Simulation summary

Task: estimate the DFT-r2SCAN result for orthorhombic Sc$_{2}$LiO$_{3}$ (#65).
Answer: atomic volume 10.2 Å³ per atom

Q: What does DFT-r2SCAN give for ScRhIrZn (F-43m)?
A: The atomic volume is 14.9 Å³ per atom.

When Re2La3O10 (C2/m) is measured, the volume is 13.31 Å³/atom (diffraction).
Task: estimate the DFT-r2SCAN result for monoclinic Re$_{2}$La$_{3}$O$_{10}$ (#12).
Answer: atomic volume 13.3 Å³ per atom

Task: estimate the DFT-r2SCAN result for Au2ZnSb (R-3m).
Answer: atomic volume 20.2 Å³ per atom

Q: What does DFT-r2SCAN give for orthorhombic NiLa (#63)?
A: The atomic volume is 22.7 Å³ per atom.

Q: What does r2SCAN+U give for MnPtSO6 (P-31c)?
A: The atomic volume is 10.3 Å³ per atom.

Q: What does DFT-HSE06 give for monoclinic Zn$_{2}$PtPdIr$_{2}$Ca$_{4}$ (#8)?
A: The atomic volume is 20.8 Å³ per atom.

Q: What does SG4 give for tetragonal MgGeSbAs (#81) (m/n superlattice, m = 2, n = 2)?
A: The atomic volume is 27.0 Å³ per atom.